CeCuSi (P63/mmc)
functional: PBEsol+U
net moment: 0.29 μB/atom
measured: saturation moment per atom 0.4 μB (powder, 4.2 K, magnetization to 35 T extrapolated to zero field)

cubic BeCo2S4 (Fd-3m)
functional: r2SCAN meta-GGA
net moment: 0.00 μB/atom

tetragonal Pt3Ni2Au (P4/mmm)
functional: DFT-LDA
net moment: 0.33 μB/atom

cubic LiMnIrSb (F-43m)
functional: r2SCAN meta-GGA
net moment: 1.00 μB/atom

orthorhombic Ba2VO3H (Immm), at 6 GPa
functional: DFT (PBEsol)
remark: doubtful: it relaxed to a cell whose proportions differ from the given one's by over 8%
net moment: 0.00 μB/atom

orthorhombic PdSiS3 (Pbam)
functional: rev-vdW-DF2
net moment: 0.00 μB/atom

tetragonal CrSnAsO6 (P4_2nm)
functional: r²SCAN+U
net moment: 0.00 μB/atom

orthorhombic EuZnGeS4 (Fddd)
functional: r²SCAN+D4
net moment: 0.50 μB/atom

Mg3Al2Sb4 (C2/c)
functional: HSE06 hybrid DFT
net moment: 0.00 μB/atom

tetragonal Li2SrGeS4 (I-42m)
functional: r2SCAN meta-GGA
net moment: 0.00 μB/atom

hexagonal CoCd (P6/mmm), spins up-up-down
functional: BLYP
remark: doubtful
net moment: 0.21 μB/atom

quaternary Heusler VFeCoAl (F-43m)
functional: r2SCAN meta-GGA
net moment: 0.00 μB/atom

triclinic NiIn2Se4 (P1)
functional: r²SCAN+rVV10
net moment: 0.00 μB/atom

trigonal BaCoO2 (P3_121)
functional: r²SCAN+U
net moment: 0.00 μB/atom

SnWO4 (Ama2)
functional: r²SCANh
net moment: 0.00 μB/atom

hexagonal Sc6RhAl2 (P-62m)
functional: r2SCAN meta-GGA
net moment: 0.28 μB/atom

AgInF6 (R-3)
functional: r2SCAN meta-GGA
net moment: 0.00 μB/atom

triclinic ScHf8TiN12 (P-1)
functional: r2SCAN meta-GGA
net moment: 0.00 μB/atom

orthorhombic CoAl2TeO8 (Cmmm)
functional: r2SCAN meta-GGA
net moment: 0.08 μB/atom

cubic Ba2AuBi (Fm-3m)
functional: r²SCAN+rVV10
net moment: 0.00 μB/atom

GdPdBi, (110)-oriented film, about 12 Å thick, with Y for the outermost Gd
functional: r2SCAN meta-GGA
net moment: 1.40 μB/atom

tetragonal NaMnBi (P4/nmm)
functional: r²SCAN+rVV10
net moment: 0.00 μB/atom

hexagonal BaCuP (P6_3/mmc)
functional: r²SCAN+rVV10
net moment: 0.00 μB/atom

PtTiCuAl (P42/mmc)
functional: r2SCAN meta-GGA
net moment: 0.21 μB/atom

CaYF5 (C2/c)
functional: r2SCAN meta-GGA
net moment: 0.00 μB/atom

AlCo3Ge2 (P6/mmm)
functional: HSE03
net moment: 0.23 μB/atom

tetragonal CeFe2Si2 (I4/mmm)
functional: r2SCAN meta-GGA
net moment: 1.19 μB/atom

monoclinic MnNb4C2S4 (P2/m)
functional: r2SCAN meta-GGA
net moment: 0.00 μB/atom

rhombohedral CsCrTe2 (R3m)
functional: MN15
net moment: 0.75 μB/atom

cubic YbAs (Fm-3m)
functional: PBE0
net moment: 0.00 μB/atom

rhombohedral VPt2S6 (R-3), spins alternating (0001) planes
functional: r2SCAN meta-GGA
net moment: 0.00 μB/atom

BaCuGaP2 (Imma)
functional: r2SCAN meta-GGA
net moment: 0.00 μB/atom